## full-Heusler FeCo2Ge
rSCAN results
total magnetic moment per atom: 1.5 μB per atom
observed: saturation moment per atom = 1.435 μB (full-Heusler)

## trirutile Ta2VO6, Ga incorporated on the vanadium sublattice (Ga_V), 1/4 substitution
BEEF-vdW results
remark: not the ground state; doubtful: the moment doesn't fit the electron count, so bands are partly filled on this k-mesh
total spin moment per cell: 9.33 μB
maximum local spin moment: 2.369 μB

## CuAlTeSe (I-42d), random alloy
r²SCAN+rVV10 results
mixing energy: 20.6 meV per atom
Ω (regular solution model): 0.165 eV per shared site
calculated density: 5.12 g/cc
deviation from Vegard's law, (V − V_Vegard)/V_Vegard: 0.0 %

## PtAuSn4 (P4/mmm)
r²SCAN results
reflectivity (450 nm): 55 %
reflectivity (550 nm): 68 %
reflectivity (633 nm): 72 %
reflectivity (650 nm): 72 %

## BaAgAs (P63/mmc), As 3d core-level photoemission, reference: arsenic, in space group 166
r²SCAN results
binding energy relative to the valence band maximum: 40.31 eV
XPS chemical shift: -1.39 eV
core-level shift excluding final-state screening: -1.54 eV
final-state part of the XPS binding energy shift: 0.15 eV

## MgZn3O4 (Cm), holes in the valence band
r²SCAN+SOC results
largest ratio of power factor to scattering time at 300 K: 15 ×10¹⁰ W/(m K² s)
largest ratio of power factor to scattering time at 600 K: 39 ×10¹⁰ W/(m K² s)
largest ratio of power factor to scattering time at 900 K: 56 ×10¹⁰ W/(m K² s)

## Sr3Zn3Ga (C2/m)
r²SCAN results
V/N: 28 Å3/atom

## TbRu2P(111) (Pnma)
r²SCAN results
remark: perhaps lowered by a distortion
surface energy: 1.6 J m⁻²

## ScSbTe (Pnma)
r²SCAN+rVV10 results
K_0: 69 GPa

## Ba2SrAl2As4 (C2/m), for T = 600 K
r²SCAN+rVV10 results
frequency at 50% cumulative lattice thermal conductivity for 100 nm grains: 51 1/cm
frequency at 90% cumulative lattice thermal conductivity for 100 nm grains: 136 1/cm

## CsGaTe2 (C2)
r²SCAN results
lowest ω_opt(Γ) (< 0 if imaginary): 19.29 1/cm
mean high-frequency relative permittivity: 4.169
direction-averaged n(0): 2.042

## Ni2RhPt (I4/mmm)
r²SCAN results
reflectivity (450 nm): 69 %
reflectivity (550 nm): 71 %
reflectivity (633 nm): 73 %
reflectivity (650 nm): 73 %